Crystal	Symmetry	System	measured	Functional	Remark	Result
GaSbO2	P63/mmc	-	-	r²SCAN	with most of the surface rearranged	Wulff shape elongation 1; degree of flatness of the equilibrium particle shape 1.01; Wulff-averaged surface energy 0.45 J/m^2; formation energy of a 5 nm nanoparticle -1.350 eV per atom; relative area of the {0001} form in the equilibrium morphology 0.3 %
orthorhombic CrCaSrF7	Pnma, no. 62	calculated at 300 K	-	r2SCAN+U	-	wavenumber below which vibrational modes carry 50% of the heat current 57 cm^-1; wavenumber below which vibrational modes carry 90% of the heat current 273 cm^-1
orthorhombic TiTe	Pnma, no. 62	-	-	r²SCAN	-	electric field gradient Vzz at Ti -1.84 ×10²¹ V/m²; η of the EFG at Ti 0.22; Ti quadrupolar coupling constant CQ (absolute value) 11.0 MHz; max. NQR freq. (Ti) 2.34 MHz; electric field gradient Vzz at Te 3.19 ×10²¹ V/m²; η of the EFG at Te 0.46
C4H3FN2O2	P21/c	-	-	r2SCAN+rVV10	-	energy above the convex hull 178 meV/atom; E_coh per atom 5.10 eV per atom; theoretical density 1.94 g/cm³
Immm Na2PtO2(001) on Fd-3m Ge(110)	-	-	-	r2SCAN+rVV10 with HSE06 band edges	-	VBO (Na2PtO2 − Ge) -0.826 eV; CBO (Na2PtO2 − Ge) 1.69 eV
orthorhombic CdRbCl3	Pnma, no. 62	sulfur atom occupying a chlorine lattice site, Wyckoff position 4c at (0.47, 0.25, 0.1)	-	r2SCAN+rVV10 with HSE06 band edges	-	(3+/+) CTL above the VBM 0.67 eV; (3+/+) CTL below the CBM 4.45 eV; (+/0) CTL above the VBM 1.60 eV; (+/0) CTL below the CBM 3.52 eV; (0/-) CTL above the VBM 1.99 eV; (0/-) CTL below the CBM 3.13 eV
cubic ZnSe(100) on top of tetragonal ZnGeAs2(100), lattice match 2	-	-	-	r2SCAN+rVV10 with dielectric-dependent hybrid r2SCAN band edges	not checked against measurements	VBO (ZnSe − ZnGeAs2) -0.88 eV; CBO (ZnSe − ZnGeAs2) 0.89 eV
orthorhombic WBeZn2N4	Pmn21, no. 31	-	-	r²SCAN	-	energy above the convex hull 23 meV/atom; E_coh per atom 4.82 eV per atom; theoretical density 7.18 g/cm³; E_form (SOC) -0.576 eV per atom
monoclinic CeCs2Br4Cl2	C2/m, no. 12	-	-	r2SCAN + SOC	-	VB spin splitting 0.00 meV; coefficient α of the SOC-induced valence-band spin splitting 0.00 eV Å; spin-orbit-induced spin splitting in the conduction band 0.00 meV; coefficient α of the linear-in-k spin splitting in the conduction band 0.00 eV Å
orthorhombic ordered Ba0.5Sr0.5Al	Amm2, no. 38	-	-	r²SCAN	-	λ_dip (reflectance) 580 nm; minimum reflectance of the dip 39 %
trigonal Ga2Al2Sb3As	P3m1, no. 156	-	-	GGA-PBEsol	-	single-crystal elastic constant C44 24.93 GPa; polycrystalline Poisson's ratio ν (Hill average) 0.268; hardness (Vickers, empirical estimate) 4.648 GPa; polycrystalline longitudinal elastic wave velocity vl 4.491 km s⁻¹; polycrystalline shear wave velocity 2.529 km s⁻¹; θD^el 278.1 K
orthorhombic Ni3Co2	Fdd2, no. 43	-	-	r²SCAN	-	m(Co) 2.03 μB
full-Heusler VFe2Si	-	(331) facet	-	r²SCAN	-	γ_surf 2.63 J/m^2
orthorhombic AgSr2	Pnma, no. 62	(100) facet, thickness t = 8.8 Å	-	HISS	-	calculated E_gap 0.00 eV
NaFe3Al6Si6O21(BO3)3F	R3m	F migration by the vacancy mechanism, charge: -1, path: the easiest	-	r2SCAN+U on a learned potential's paths	-	barrier height for migration 5.59 eV
MgHf3Co8	P3m1	-	-	r²SCAN	-	formation energy per atom -0.21 eV per atom
tetragonal ZnSnSb2(110)/tetragonal HgCdTe2(100) [zincblende (110)] junction, lattice match 2	-	-	-	r2SCAN+rVV10	-	W_sep 0.93 J/m^2; closest approach of atoms across the junction 2.67 angstrom; interface dipole barrier 0.08 eV
orthorhombic CuY2BaO5	Pnma, no. 62	calculated at 300 K	-	r²SCAN	-	50% quantile of the κL-weighted phonon frequency distribution for a 100 nm grain size 65 cm^-1; 90% quantile of the κL-weighted phonon frequency distribution for a 100 nm grain size 249 cm^-1
monoclinic Ga2Te5	C2/m, no. 12	calculated at 600 K	-	r2SCAN+rVV10	-	50% quantile of the κL-weighted phonon frequency distribution for a 100 nm grain size 38 cm^-1; 90% quantile of the κL-weighted phonon frequency distribution for a 100 nm grain size 91 cm^-1
orthorhombic C2H5Cl3O	Pca21, no. 29	-	-	r2SCAN+rVV10 shifted to the HSE06 gap	-	long-wavelength refractive index 1.60; clamped-ion dielectric permittivity ε(∞) 2.55; index of refraction n for 589 nm light 1.61; long-wavelength refractive-index anisotropy 0.050; birefringence Δn at 589 nm 0.054; Abbe coefficient 58
hexagonal Ga2ZnMg3Y3	P-62m, no. 189	-	-	r²SCAN	-	Y-4d N(EF) per eV per Y atom 0.60; Zn-3d N(EF) per eV per Zn atom 0.004; Ga-4s N(EF) per eV per Ga atom 0.005; Ga-4p N(EF) per eV per Ga atom 0.43
rhombohedral IrEr7I12	R-3, no. 148	-	-	r2SCAN+rVV10	-	elastic constant C15 -0.5 GPa
tetragonal ZrMn2Se4	P4122, no. 91	-	-	r²SCAN	-	electric field gradient Vzz at Zr 1.12 ×10²¹ V/m²; η of the EFG at Zr 0.60; Zr quadrupolar coupling constant CQ (absolute value) 4.76 MHz; max. NQR freq. (Zr) 1.35 MHz
amorphous Si23C59N18 (at.%, 2.581 g/cm3)	-	-	-	r2SCAN+rVV10	a learned potential made the glass; this method failed its lab check; its conductivities tend to be low	kAF (T = 100 K) 0.450 W/mK; kAF (T = 150 K) 0.759 W/mK; kAF (T = 200 K) 1.01 W/mK; kAF (T = 250 K) 1.21 W/mK; kAF (T = 400 K) 1.56 W/mK; kAF (T = 500 K) 1.69 W/mK
trigonal TaNpBaO6	P-31c, no. 163	-	-	HSE	-	calculated minimum direct band gap 3.12 eV
InGaS3	P61	-	band gap 2.73 eV (imaging spectroscopic ellipsometry)	HSE	-	calculated minimum direct band gap 3.21 eV
rhombohedral Bi2Ge2Te5	R3m, no. 160	free holes	-	r2SCAN + SOC	The undoped crystal's own electrons and holes change the coefficient by 10 μV/K or more up to 10¹⁹ per cm³ at 300 K, up to 10²⁰ at 600 K and up to 10²⁰ at 900 K, and the second set's often at heavier doping and lower temperature too. Those values, of which some even have their sign reversed, hang on the overlap, and on giving electrons and holes the same relaxation time. r2SCAN can close a real gap. HSE06 gives these bands no gap	S at carrier concentration 1e+18 cm⁻³ and T = 900 K -26 μV/K; S at carrier concentration 1e+19 cm⁻³ and T = 900 K -23 μV/K; S at carrier concentration 1e+20 cm⁻³ and T = 900 K 5 μV/K; S at carrier concentration 1e+21 cm⁻³ and T = 900 K 53 μV/K
zincblende GaAs	-	carriers: electrons	-	a thermal average over PBEsol's bands (fitted to HSE06's)	-	electron conductivity effective mass (HSE06) 0.069 m₀
orthorhombic RuIr2Nb	Cmcm, no. 63	-	-	MACE-MPA-0 (machine-learned potential)	-	modulus of rigidity (Hill average) 162.7 GPa; VRH-averaged elastic modulus E 421.4 GPa; polycrystalline Poisson's ratio ν (Hill average) 0.295; polycrystalline longitudinal elastic wave velocity vl 5.923 km s⁻¹; polycrystalline shear wave velocity 3.192 km s⁻¹; θD^el 429.8 K
cubic AlCu	P213, no. 198	-	AlCu (C2/m): formation enthalpy -9.8 kcal/mol (298 K)	r²SCAN	-	formation energy per atom -0.17 eV per atom
ZrTa4Nb	P-3m1	-	-	r²SCAN	-	shortest Ta–Ta distance 2.87 angstrom; minimum Ta–Nb interatomic distance 2.89 angstrom; minimum Zr–Nb interatomic distance 2.89 angstrom
rhombohedral Ga2Ni3Te2	R-3m, no. 166	-	-	r²SCAN	-	logarithmic volume derivative of the magnetic moment 4.35; bulk modulus −V(∂P/∂V) 22.9 GPa